| Compound | Symmetry | System | Functional | Result | expt. |
|---|---|---|---|---|---|
| Li3PbF7 | No. 8 | - | r2SCAN | electron effective mass m* 1.00 m_0 | - |
| Mg2ZrIn4 | I4/mmm | - | r2SCAN | volume per atom 24 Å3/atom | - |
| ScTiIr | No. 189 | (10-10) face, 9.4 Å thin film | PET-MAD-S 1.6 (machine-learned potential) | surface formation energy 2.2 J/m² | - |
| orthorhombic perovskite NdRhO3 | - | - | r2SCAN | mean longitudinal optical phonon energy 46 meV | - |
| CrFeCoSi | No. 216 | - | r2SCAN | saturation magnetisation μ_0M_s 0.81 T; spin polarization of the density of states at the Fermi level 100 % | CrFeCoSi (alloy, Fm-3m): saturation moment per atom 0.705 μB (saturation magnetization) |
| CaIn3Sn | Cmcm | - | r2SCAN | N(EF) 0.36 per eV per atom | - |
| LiCu4In | F-43m | - | r2SCAN | E_f -0.1 eV/atom | - |
| C20H19F | No. 2 | - | r²SCAN+SOC | magnitude of the valence-band spin splitting 0.00 meV; spin-splitting parameter α of the valence band 0.00 eV Å; spin-orbit-induced spin splitting in the conduction band 0.00 meV; SOC-induced spin-splitting parameter α (conduction band) 0.00 eV Å | - |